Calculated properties

C16H13BrO2S [P-1, No. 2] by r2SCAN+rVV10 -> energy above hull 221 meV/atom, cohesive energy 5.05 eV/atom, density 1.74 g/cm³
RbKPaBr6 [P-31c, No. 163] by r2SCAN+rVV10 -> energy above hull 43 meV/atom, cohesive energy 3.79 eV/atom, density 3.79 g/cm³, formation energy with spin-orbit coupling -1.838 eV/atom
Sc3GaO6 [R-3], interstitial O, in the growth that favours it most by r2SCAN with HSE06 band edges (remark: further charges may be stable) -> formation energy with Fermi level at valence band top (charge +1) 1.61 eV, formation energy with Fermi level at valence band top (charge 0) 2.59 eV, formation energy with Fermi level at valence band top (charge -1) 5.67 eV, formation energy with Fermi level at valence band top (charge -2) 8.11 eV
TaNiIrAl [I-4m2, No. 119] by r2SCAN meta-GGA (remark: metallic, and in good metals electrons carry most of the heat) -> bulk over shear modulus 2.70, longitudinal sound speed 5.12 km/s, transverse sound speed 2.55 km/s, mean sound speed 2.86 km/s, Debye temperature 351 K, minimum lattice thermal conductivity 0.97 W/(m K)
V4MoCr3 [Pmmm, No. 47] by r2SCAN meta-GGA -> mean Bader basin volume (V) 11.3 Å³, mean Bader basin volume (Mo) 18.1 Å³, mean Bader basin volume (Cr) 13.9 Å³
SrNiAuGa2 [P4/nmm] by r2SCAN meta-GGA -> shear modulus 23.6 GPa, Young's modulus 64.4 GPa, Poisson ratio 0.37, density 8.19 g/cm³, hydrostatic bulk modulus 79.6 GPa
Pd4NiCuGa2 [P4/mmm, No. 123] by HSE06 hybrid DFT -> formation energy -0.6 eV/atom
Ba3BAsS7 (001) surface [Pnma, No. 62], top layer half a plane of S, then As by r2SCAN+rVV10 -> outer atoms move out from slab middle (S) -0.26 Å
yttrium ruthenate (Y2Ru2O7) [Fd-3m, No. 227], -3% biaxial strain in the (001) plane by DFT (PBEsol) (remark: doubtful) -> energy relative to the unstrained cell 23.26 meV/atom, mean in-plane stress, positive in tension -10.57 GPa
silicon monoselenide (SiSe) [Imma, No. 74] by r2SCAN+rVV10 -> theoretical band gap 0.2 eV
K2LiGaF6 [Fm-3m, No. 225], Mg_Li by DD-RSH-CAM -> transition level above valence band (+1/-1) 10.91 eV, transition level below conduction band (+1/-1) 2.54 eV
Rb2PdC2 [P-3m1, No. 164], on the lattice of K2PdC2 by rMGGAC -> theoretical smallest direct gap 1.925 eV; vs experiment: unstrained Rb2PdC2 (P-3m1): smallest direct gap = 2.77 eV (powder, diffuse reflectance)
Pb3Cl4Br2 [P-3m1] by SCAN+rVV10 -> volume 30 Å³/atom
Sr3Pd2Ag4 [C2/m] by r2SCAN meta-GGA -> unscreened plasma energy of free electrons 4.69 eV, least unscreened plasma energy over polarisations 3.67 eV, lowest plasmon 6.93 eV, plasmonic quality −ε1/ε2 at 633 nm 0.18, sunlight absorbed by an opaque piece 44 %, daylight through a 10 nm film 36 %
Sr2Ca6IrPt [Fm-3m] by r2SCAN meta-GGA -> absorption of a small sphere in water (400 to 700 nm) 39 μm²/μm³, absorption of a small sphere in water (700 to 1350 nm) 8.7 μm²/μm³
bradleyite (Na3Mg(CO3)(PO4)) by r2SCAN meta-GGA -> bulk over shear modulus 3.13, longitudinal sound speed 5.98 km/s, transverse sound speed 2.83 km/s, mean sound speed 3.18 km/s, Debye temperature 420 K, minimum lattice thermal conductivity 1.3 W/(m K)
VRh [Pm-3m, No. 221] by BLYP (remark: without LO-TO splitting) -> highest zone-center phonon frequency 130 cm-1
Nb6W5Mn [Immm, No. 71] by r2SCAN meta-GGA -> theoretical band gap 0.0 eV
Sr2CrPt4Ge3 [P-4m2] by r2SCAN meta-GGA -> quadrupole coupling size (Cr) 2.04 MHz, highest NQR line (Cr) 1.02 MHz
Li2PrIrH8 [P-3m1, No. 164] by r2SCAN meta-GGA -> formation energy -0.6 eV/atom
FeSbS [P21/c], P on S's site by r2SCAN with HSE06 band edges -> emission width at 300 K (electron capture at charge 0) 0.26 eV
Sc3VO6 [R-3, No. 148] by r2SCAN+U -> specific heat at 300 K 0.683 J/(g K)
TiS [P63/mmc], -2.4% biaxial strain in the (10-10) plane, other dimensions held by MACE-MPA-0 (machine-learned potential) -> lowest optical phonon at the zone centre (negative if imaginary) 226.4 cm⁻¹
HfMoP [P-62m, No. 189] by PBEsol+SOC -> electron phonon coupling lambda 0.24, three lowest branches share of lambda 16 %, superconducting temperature 0.00 K, superconducting temperature anisotropic 0.00 K, Sommerfeld coefficient with phonon enhancement 3.2 mJ/(K² mol of formula units), states of both spins at Fermi level 0.36 per eV per atom
Bi14Mo5O36 [C2, No. 5] by r2SCAN meta-GGA -> mean longitudinal polar phonon 44 meV
MgZr2Ru5Si2 [P4/mbm, No. 127] by r2SCAN meta-GGA -> mean interband ε2 from 800 to 2500 nm 24
LuICl2 [C2/m, No. 12] by r2SCAN+SOC -> r2SCAN gap with the coupling 3.76 eV
TlAg2IF2 [P21/m, No. 11] by r2SCAN meta-GGA -> field gradient Vzz (F) -0.81 ×10²¹ V/m², field gradient's asymmetry (F) 0.37
Ti6BAs2 [P-62m, No. 189] by r2SCAN meta-GGA -> bulk modulus 156 GPa
magnesium antimonide (Mg3Sb2) [P31m, No. 157] by DFT (PBEsol) -> density 3.37 g/cm³, energy above competing phases 135 meV/atom; vs experiment: Mg3Sb2 (α, P-3m1): density = 4.088 g/cm³
Sr2MgCu3Ge4 [P-4m2] by r2SCAN meta-GGA -> resistivity times mean free path along worst axis 29.7 ×10⁻¹⁶ Ω m²
Ag2Br3Cl [Pm] by r2SCAN+rVV10 -> field gradient Vzz (Cl) -12.1 ×10²¹ V/m², field gradient's asymmetry (Cl) 0.01, quadrupole coupling size (Cl) 24.0 MHz, highest NQR line (Cl) 12.0 MHz